Simulation summary

F2O9Pb2Ti4 (space group No. 12) by DFT-r2SCAN => bulk over shear modulus 2.15, longitudinal sound speed 5.84 km/s, transverse sound speed 3.13 km/s, mean sound speed 3.50 km/s, Debye temperature 449 K, minimum lattice thermal conductivity 1.3 W/(m K)
In2LiMgPd2 (space group No. 164) by DFT-r2SCAN => absorption of a small sphere in water (400 to 700 nm) 23 μm²/μm³, absorption of a small sphere in water (700 to 1350 nm) 4.0 μm²/μm³
BrInS2Sn (space group No. 11) by r²SCAN+rVV10 => hole density of states mass 3.6 m_e, effective density of valence states at 300 K 1.7e+20 per cm³, distance to the next valence band 0.00 eV
C2PdRb2 (space group No. 164), conduction electrons by r²SCAN with spin–orbit coupling => Seebeck coefficient at 900 K (doping 1e+18 per cm³) -660 μV/K, Seebeck coefficient at 900 K (doping 1e+19 per cm³) -462 μV/K, Seebeck coefficient at 900 K (doping 1e+20 per cm³) -268 μV/K, Seebeck coefficient at 900 K (doping 1e+21 per cm³) -98 μV/K
Ga2InTe3 (space group No. 12), F_Te, crystallographic site 4i, (x, y, z) = (0.47, 0, 0.68) by r²SCAN+rVV10 with HSE06 band edges (remark: further charges may be stable) => zero phonon line (electron capture at charge +1) 0.98 eV, relaxation energy (electron capture at charge +1) 0.50 eV, mean phonon energy (electron capture at charge +1) 10 meV, lower bound on the Huang Rhys factor (electron capture at charge +1) 48.0, classical barrier to nonradiative capture (electron capture at charge +1) 0.11 eV, emission peak if radiative (electron capture at charge +1) 0.48 eV
Co2Ge3Hf3Mo (space group No. 38) by DFT-PBEsol (remark: without LO-TO splitting) => highest zone-center phonon frequency 291 cm-1
AgAu6La2 (space group No. 164) by DFT-r2SCAN => width of hyperbolic range 0.00 eV, mean interband ε2 from 800 to 2500 nm 33
MgSe7Y4 (space group No. 8) by r²SCAN+rVV10 => bulk over shear modulus 2.04, longitudinal sound speed 4.64 km/s, transverse sound speed 2.53 km/s, mean sound speed 2.82 km/s, Debye temperature 287 K, minimum lattice thermal conductivity 0.63 W/(m K)
cristobalite-like boron orthophosphate by r²SCAN+rVV10 => density 2.85 g/cm³, energy above competing phases -182 meV/atom, cohesive energy 6.06 eV/atom; vs experiment: density 2.81 g/cm³
BaBiO3(001) (C2/m)/MoTe2(0001) (P6_3/mmc) heterojunction by r²SCAN+rVV10 with HSE06 band edges => valence offset (film less substrate) 0.703 eV, conduction offset (film less substrate) 0.0828 eV
ordered In0.25Ga0.75Sb (space group No. 115) by DFT-PBEsol => lowest optical phonon at the zone centre (negative if imaginary) 38.21 cm⁻¹, mean lattice thermal conductivity at 300 K 12.67 W/(m K), lattice thermal conductivity across the c axis at 300 K 13.80 W/(m K), lattice thermal conductivity along the c axis at 300 K 10.41 W/(m K), mean lattice thermal conductivity at 300 K with a single isotope of each element 12.81 W/(m K)
As3Bi4S (space group No. 6) by r²SCAN+rVV10 => elastic constant (C44) 20.3 GPa, elastic constant (C55) 25.1 GPa, elastic constant (C66) 14.4 GPa, elastic constant (C15) -18.6 GPa, elastic constant (C25) 19.7 GPa, elastic constant (C35) -3.0 GPa
elpasolite caesium lithium yttrium chloride by r²SCAN+rVV10 => formation energy -2.5 eV/atom
MoSeS (molybdenum sulfoselenide) (space group No. 187) by DFT-HSE06 => calculated band gap 1.0 eV; vs experiment: MoSeS (Janus 1H monolayer, P3m1): optical gap 1.75 eV (monolayer, 77 K, photoluminescence)
amorphous As18Se82 by r²SCAN+rVV10 (remark: a learned potential made the glass) => mean Born charge (As) 1.64 e, mean Born charge (Se) -0.36 e
BFe4Gd (space group No. 191) by DFT-r2SCAN => plasma frequency 3.20 eV, rms Fermi velocity 3.77 ×10⁵ m/s, resistivity times mean free path 20.9 ×10⁻¹⁶ Ω m², lowest plasma frequency 2.49 eV, highest plasma frequency 4.27 eV, resistivity times mean free path along best axis 14.3 ×10⁻¹⁶ Ω m²